Calculated properties

Crystal	Space group	Case	Theory	Remark	Result	experimental value
Ag2SiSe3	Cmc21, #36	-	r²SCAN+rVV10 and r²SCAN	-	band center of the strongest IR absorption 308 cm⁻¹; intensity of the strongest IR band 414 km/mol; IR intensity summed over all modes 1384 km/mol; highest polar longitudinal optical phonon frequency 472 cm⁻¹	-
ErSiH(021)	Cmcm, #63	-	r2SCAN meta-GGA	-	surface energy per unit area 1.07 J m-2	-
MgZrZn	I4mm, #107	-	r2SCAN meta-GGA	-	shortest Mg–Zn distance 2.83 Å; shortest Zr–Zn distance 2.87 Å	-
Ga3AlP3N	Amm2	-	r²SCAN+D3(BJ)	-	cell volume per atom 17.4 Å^3/atom	-
15R-zinc sulphide	-	-	r2SCAN meta-GGA	-	specific heat (300 K) 0.465 kJ/(kg K)	-
Pmmn RuB2(001) contact to C2/m Ga2O3(100)	-	-	r²SCAN+rVV10 with HSE06 band edges	this method failed a lab check: a barrier's change between two metals on one substrate	φBn 0.196 eV; φBp 3.97 eV	-
TlTaOBr2Cl2	C2, #5	neutral Tl monovacancy, Tl-rich	r²SCAN+rVV10	-	formation energy of the unrelaxed defect 3.03 eV	-
BiRh2O6(103)	Pnnm, #58	-	r2SCAN meta-GGA	-	workfunction 5.74 eV	-
LaZnIn3	I4mm, #107	-	r2SCAN meta-GGA	-	spectral reflectance R(λ) at 450 nm 64 %; spectral reflectance R(λ) at 550 nm 61 %; spectral reflectance R(λ) at 633 nm 62 %; spectral reflectance R(λ) at 650 nm 62 %	-
titanite-type CaGe2O5	C2/c	at 12 GPa	MACE-MPA-0 (machine-learned potential)	-	cell volume per atom 11.0 Å^3/atom	CaGe2O5 (P1) at ambient pressure: volume = 11.28 Å³/atom (diffraction)
Cu10Cd3Zn2Sn5S20	C2	(10-1) surface	r2SCAN meta-GGA	-	surface energy per unit area 0.64 J m-2	-
Co2GeO3	P-1, #2	-	HSE06 hybrid DFT	-	maximum absolute local magnetic moment on Co (atomic-sphere integration) 2.54 μ_B	-
M'-yttrium tantalate	-	Ta-site Ti	r²SCAN with HSE06 band edges	further charges may be stable	ZPL (e⁻ capture at q = 0) 4.64 eV; reorganisation energy λ for electron capture by a centre of charge 0 1.10 eV; average phonon energy for electron capture in charge state 0 56 meV; Huang–Rhys factor (lower bound) for electron capture in the 0 charge state 19.6; classical energy barrier to non-radiative electron capture by the defect in charge state 0 2.86 eV; peak emission energy Eem for electron capture at charge 0 (if radiative) 3.54 eV	-
ZnAlBS4	I-4, #82	valence-band holes	r²SCAN with spin–orbit coupling	-	thermopower S with 1e+18 carriers/cm³ at room temperature 671 μV/K; thermopower S with 1e+19 carriers/cm³ at room temperature 474 μV/K; thermopower S with 1e+20 carriers/cm³ at room temperature 281 μV/K; thermopower S with 1e+21 carriers/cm³ at room temperature 125 μV/K	-
LaEuCuO4	I4mm, #107	-	r2SCAN meta-GGA	-	energy above the convex hull 5 meV per atom; cohesive energy per atom 5.72 eV atom⁻¹; crystal density 7.29 g/cm³	-
MnSb4Se7	C2/m	spins up-up-down	LDA+U	-	total magnetic moment per atom 0.14 μ_B/atom	-
ordered Cd0.5Zn0.5S	R3m, #160	-	r2SCAN meta-GGA	-	per-atom electron population of the occupied Cd(4d) states 10; Cd 4d-band center vs. VBM (occupied states) -7.69 eV; per-atom electron population of the occupied Zn(3d) states 10; Zn 3d-band center vs. VBM (occupied states) -6.15 eV; per-atom electron population of the occupied S(3p) states 5.2; S 3p-band center vs. VBM (occupied states) -2.34 eV	-
hexagonal cadmium sulphide	-	-	vdW-DF3-opt2	-	elastic stiffness c33 90.0 GPa; elastic stiffness c44 13.6 GPa; elastic stiffness c66 14.9 GPa	C33 = 91.83 GPa (hexagonal, single crystal, 298 K), C44 = 14.58 GPa (wurtzite, single crystal, 300 K, adiabatic), C66 = 16.3 GPa (300 K)
Ti6AgIn	Pm-3	-	SevenNet-l3i5 (machine-learned potential)	-	arithmetic mean of the Voigt and Reuss shear moduli 18.90 GPa; E_VRH 53.59 GPa; elastic stiffness c11 162.7 GPa; elastic stiffness c12 81.13 GPa; elastic stiffness c44 10.64 GPa; highest Γ-point phonon frequency of the simulation cell 222.7 cm⁻¹	-
Au3ScO6	P-1	O vacancy, site 2i at 0.32 0.65 0.67, in equilibrium with the phases into which the crystal would decompose	r²SCAN with HSE06 band edges	-	E_form at the VBM (q = 0) 1.75 eV	-
Sr3Sn2Se5	C2/m, #12	neutral Se monovacancy, Se-rich	r²SCAN+rVV10	-	energy of formation 3.41 eV	-
Ru3GaC	Pm-3m, #221	-	HSE06 hybrid DFT	-	DOS within ~0.2 eV of EF 0.455 states/eV per atom; arithmetic mean of the Voigt and Reuss shear moduli 159.3 GPa; E_VRH 402.7 GPa; elastic stiffness c11 571.2 GPa; elastic stiffness c12 140.7 GPa; elastic stiffness c44 130.0 GPa	-
MgPt2Ag	P4/mmm, #123	-	r2SCAN meta-GGA	-	interband ε2 at 3 eV 12; interband ε2 at 5 eV 5.6	-
TiCoGa	P-62m, #189	-	r2SCAN meta-GGA	-	interband ε2 at 3 eV 22; interband ε2 at 5 eV 8.3	-
InAlO3	P63/mmc	In vacancy	r²SCAN with HSE06 band edges	-	ZPL (e⁻ capture at q = -2) 1.74 eV; reorganisation energy λ for electron capture by a centre of charge -2 1.20 eV; average phonon energy for electron capture in charge state -2 60 meV; Huang–Rhys factor (lower bound) for electron capture in the -2 charge state 20.0; classical energy barrier to non-radiative electron capture by the defect in charge state -2 0.06 eV	-
RuNi2Pt2Pd	P4/mmm, #123	+1% biaxial strain in the (001) plane	r2SCAN meta-GGA	doubtful	DOS within ~0.2 eV of EF 1.282 states/eV per atom; spin polarisation near the Fermi level -57.44 %; maximum local spin moment 0.820 μ_B	-
CaCu2In3	P6/mmm, #191	-	r2SCAN meta-GGA	-	cell volume per atom 21.1 Å^3/atom	-
Mg2Cd3STe4	R3m, #160	-	TM	-	harmonic average of the effective mass of holes over crystal directions 0.316 m₀	-
CaCu2P2	I4/mmm	electrons	r²SCAN with spin–orbit coupling	The undoped crystal's own electrons and holes change the coefficient by 10 μV/K or more up to 10²¹ per cm³ at 300 K, up to 10²¹ at 600 K and up to 10²¹ at 900 K, and the second set's often at heavier doping and lower temperature too. Those values hang on the overlap, and on giving electrons and holes the same relaxation time. r2SCAN can close a real gap	thermopower S with 1e+18 carriers/cm³ at 900 K -25 μV/K; thermopower S with 1e+19 carriers/cm³ at 900 K -25 μV/K; thermopower S with 1e+20 carriers/cm³ at 900 K -26 μV/K; thermopower S with 1e+21 carriers/cm³ at 900 K -38 μV/K	-
Cu2Cd3Br8	C2/m	-	r²SCAN+rVV10	-	electron effective mass parallel to the layers 0.26 m₀; n-type DOS effective mass 0.27 m₀; Nc at room temperature 3.5e+18 cm⁻³; energy separation to the next conduction band 0.72 eV; mh 3.0 m₀; intralayer hole effective mass 2.1 m₀	-
Li6Sn2O7	P-1, #2	-	r2SCAN meta-GGA	-	cell volume per atom 10.2 Å^3/atom	-
In2Te5	C2/m	holes	r²SCAN with spin–orbit coupling	The undoped crystal's own electrons and holes change the coefficient by 10 μV/K or more up to 10¹⁹ per cm³ at 900 K, and the second set's often at heavier doping and lower temperature too. Those values hang on the gap, and on giving electrons and holes the same relaxation time. r2SCAN usually makes a gap too narrow	thermopower S with 1e+18 carriers/cm³ at room temperature 532 μV/K; thermopower S with 1e+19 carriers/cm³ at room temperature 337 μV/K; thermopower S with 1e+20 carriers/cm³ at room temperature 164 μV/K; thermopower S with 1e+21 carriers/cm³ at room temperature 51 μV/K	-